OsScGe (space group P-62m, No. 189), (11-20) surface, Sc termination above 3 Ge / r2SCAN / work function 4.27 eV
Ba₄SiI₄ (space group C2/m, No. 12) / r2SCAN / r2SCAN gap without the coupling 0.51 eV
CuPS₃ (space group P4₂/mnm, No. 136) / r2SCAN / electron Frohlich coupling 1.20 / electron polaron binding 52 meV / hole Frohlich coupling 0.801 / hole polaron binding 33 meV / mean longitudinal polar phonon 40 meV
La4BiAs2Se (space group P2/m) / r2SCAN+rVV10 / states at the Fermi level per eV per atom of its element (La 5d) 0.45 / states at the Fermi level per eV per atom of its element (La 4f) 0.066 / states at the Fermi level per eV per atom of its element (Bi 6s) 0.001 / states at the Fermi level per eV per atom of its element (Bi 6p) 0.10 / states at the Fermi level per eV per atom of its element (As 4s) 0.001 / states at the Fermi level per eV per atom of its element (As 4p) 0.057
CoPa2MoO8 (space group I-4) / HSE06 / calculated least direct gap 3.00 eV
Zn₂Au₃Ti (space group P4/mmm, No. 123) / r2SCAN+D3(BJ)-ATM / net magnetic moment 0.17 μB per atom
La₄GeN₂ (space group Cmcm, No. 63) / r2SCAN / states at the Fermi level 0.53 per eV per atom
Si6C5Ge (space group C222), neutral Ge-on-Si antisite (3-fold site), 72-atom cell / B3LYP / calculated widest gap near the Fermi level 1.654 eV / calculated gap between filled and empty levels 1.654 eV
ilmenite-type SnTiO₃ / HSE06+D3 / bulk modulus in HSE06 53 GPa / shear modulus in HSE06 34 GPa / Young's modulus in HSE06 85 GPa [measured: bulk modulus 23 GPa (synchrotron powder diffraction in a diamond anvil cell to 19 GPa)]
Ba(ClO₃)₂·H₂O (space group C2/c, No. 15), H vacancy, in equilibrium with the phases into which the crystal would decompose / r2SCAN with HSE06 band edges / formation energy with Fermi level in mid gap 1.03 eV
P42/mnm SnO2(110) on Fd-3m Si(111), fit 4 / r2SCAN+rVV10 with HSE06 band edges / valence offset (film less substrate) -2.66 eV / conduction offset (film less substrate) -0.920 eV
ZnIrFe₂ (space group P4/mmm, No. 123) / r2SCAN / elastic constant (C11) 240 GPa / elastic constant (C12) 191 GPa / elastic constant (C13) 157 GPa / elastic constant (C33) 260 GPa / elastic constant (C44) 121 GPa / elastic constant (C66) 134 GPa
NiCuNaF₆ (space group P-31c, No. 163) / HSE06 / sizes of the largest moments within atomic spheres (Ni) 1.77 μB / sizes of the largest moments within atomic spheres (Cu) 1.28 μB / sizes of the largest moments within atomic spheres (F) 0.15 μB
InSb2Se (space group C2/m), holes / r2SCAN with spin–orbit coupling (remark: The undoped crystal's own electrons and holes change the coefficient by 10 μV/K or more up to 10¹⁹ per cm³ at 300 K, up to 10²⁰ at 600 K and up to 10²⁰ at 900 K, and the second set's often at heavier doping and lower temperature too. Those values hang on the overlap, and on giving electrons and holes the same relaxation time. r2SCAN can close a real gap. HSE06 gives these bands a gap of 0.17 eV) / Seebeck coefficient at 300 K (doping 1e+18 per cm³) 33 μV/K / Seebeck coefficient at 300 K (doping 1e+19 per cm³) 91 μV/K / Seebeck coefficient at 300 K (doping 1e+20 per cm³) 87 μV/K / Seebeck coefficient at 300 K (doping 1e+21 per cm³) 18 μV/K
Y₅Te₄S (space group I4/mmm, No. 139) / r2SCAN+rVV10 / shear modulus 33.8 GPa / Young's modulus 86.6 GPa / Poisson ratio 0.28 / density 5.97 g/cm³ / hydrostatic bulk modulus 64.4 GPa / universal anisotropy index 1.4
ZrBaO₃ (space group I4/mcm, No. 140), +3% shear strain between [110] and [001] / r2SCAN+D3(BJ)-ATM (remark: without LO-TO splitting) / highest zone-center phonon frequency 803 cm⁻¹ [measured: unstrained ZrBaO3 (cubic perovskite, Pm-3m): highest zone-centre phonon 516 cm⁻¹ (single crystal, infrared reflectivity with Kramers-Kronig analysis)]